DFT results

Compound, Symmetry, Case, Functional, Remark, Result, experiment
Y6BiSe4, #63, -, r2SCAN meta-GGA, -, D_calc 6.19 g cm⁻³; energy relative to competing phases 3 meV/atom; cohesive energy per atom 5.05 eV per atom; electronic DOS g(EF) 0.56 per eV per atom, -
CrSeCl, #59, -, r2SCAN+rVV10, -, shear modulus of elasticity 26 GPa; modulus of elasticity 63 GPa, -
Ba6Te3SeS2, #12, "Te monovacancy, site at 0 0 0, multiplicity 2, Wyckoff letter a", r2SCAN+rVV10 with HSE06 band edges, further charges may be stable, luminescence band width at 300 K for capture of a hole by the defect with charge +1 0.41 eV, -
MgTiCu4, #216, -, PET-OMAD-S (machine-learned potential), -, average volume per atom 13.3 A^3/atom, -
HfCoBC, P4/nmm, -, r2SCAN meta-GGA, -, total spin magnetic moment with spin-orbit coupling 0.10 μB per formula unit, -
Ba5SnGe2, #140, -, r2SCAN meta-GGA, -, 11 component of the elastic stiffness tensor in Voigt notation 47.1 GPa; 12 component of the elastic stiffness tensor in Voigt notation 17.5 GPa; 13 component of the elastic stiffness tensor in Voigt notation 16.8 GPa; 33 component of the elastic stiffness tensor in Voigt notation 36.4 GPa; 44 component of the elastic stiffness tensor in Voigt notation 18.0 GPa; 66 component of the elastic stiffness tensor in Voigt notation 20.8 GPa, -
Ca2V3O8, #173, -, HSE06 hybrid DFT, -, theoretical bandgap 3.04 eV, -
CuAgCdSiSe2Te2, #1, -, MACE-MPA-0 (machine-learned potential), -, "Voigt–Reuss–Hill shear modulus 15.47 GPa; polycrystalline Young's modulus (Hill) 41.59 GPa; frequency of the highest optical mode at Γ in the computed cell 339.7 cm-1; E_mix (ref. Cu2CdSiSe2Te2 and Ag2CdSiSe2Te2, both C2) 1.052 meV/atom; Poisson's ratio (Hill) 0.344; longitudinal sound speed in the polycrystalline material 3.461 km s⁻¹", -
matlockite-type SrIF, -, -, r2SCAN+rVV10, -, average volume per atom 26.4 A^3/atom, -
NiIr2Ga3, #123, -, r2SCAN meta-GGA, -, average volume per atom 13.2 A^3/atom, -
Cu2CdSiSe2S2, #42, -, r2SCAN meta-GGA, -, copper electric field gradient (Vzz) 1.73 ×10²¹ V/m²; asymmetry parameter of the electric field gradient at Cu 0.36; magnitude of the Cu quadrupole coupling constant 9.20 MHz; highest NQR transition frequency for Cu 4.70 MHz; cadmium electric field gradient (Vzz) 7.15 ×10²¹ V/m²; asymmetry parameter of the electric field gradient at Cd 0.23, -
quartz-type GeO2, -, N–N defect pair (N_O–N_O), r2SCAN meta-GGA, -, metastable (-/0) charge transition level above the VBM 3.28 eV; metastable (2-/-) charge transition level above the VBM 3.39 eV, -
Ta2Os3IrAl2(321) slab, #224, -, r2SCAN meta-GGA, -, surface energy γ 2.78 J/m², -
LuSeBr, #59, -, r2SCAN+rVV10, -, average Bader charge of Lu 1.97 e; average Bader charge of Se -1.28 e; average Bader charge of Br -0.69 e, -
Hf2MoCu, Fm-3m, -, r2SCAN meta-GGA, -, L* value 82; colour parameter a* -5; b* coordinate in CIELAB colour space 14; chroma C* 15, -
1T-HfS2, P-3m1, Ta on Hf's site, HSE06 hybrid DFT, further charges may be stable, (0/+) charge transition level above the VBM 1.30 eV; (0/+) charge transition level below the CBM 0.56 eV, -
Zr8Bi2S, #12, -, r2SCAN meta-GGA, -, 44 component of the elastic stiffness tensor in Voigt notation 85.6 GPa; 55 component of the elastic stiffness tensor in Voigt notation 42.0 GPa; 66 component of the elastic stiffness tensor in Voigt notation 49.8 GPa; 15 component of the elastic stiffness tensor in Voigt notation 7.1 GPa; 25 component of the elastic stiffness tensor in Voigt notation -3.5 GPa; 35 component of the elastic stiffness tensor in Voigt notation 6.7 GPa, -
Na2HgO2, #139, substitutional F on the O site, r2SCAN with HSE06 band edges, -, (0/+) charge transition level above the VBM 1.50 eV; (0/+) charge transition level below the CBM 1.46 eV; (-/0) charge transition level above the VBM 2.34 eV; (-/0) charge transition level below the CBM 0.61 eV, -
RhPd3Si4, #6, -, r2SCAN meta-GGA, -, 46 component of the elastic stiffness tensor in Voigt notation -4.8 GPa, -
Hf3Zr3NbN8, #166, -, r2SCAN meta-GGA, -, "resistivity × MFP, worst axis 14.5 ×10⁻¹⁶ Ω m²", -
Ce3CoSn, #221, -, PET-OMat-S (machine-learned potential), -, B0 57 GPa, -
Ba5Au4In, P4/mmm, -, r2SCAN meta-GGA, -, NN Ba–Au separation 3.46 Å; NN Ba–In separation 3.67 Å, -
beta-PbO2, #136, -, r2SCAN meta-GGA, -, average volume per atom 14.1 A^3/atom, volume 13.88 Å³/atom (diffraction)
In3PO4, P63, "S on O's site, site 2b at 1/3 2/3 0.19, in the growth that favours it most", r2SCAN with HSE06 band edges, further charges may be stable, formation energy at the VBM for charge state 0 1.16 eV; formation energy at the VBM for charge state -1 2.31 eV; formation energy at the VBM for charge state -2 3.33 eV, -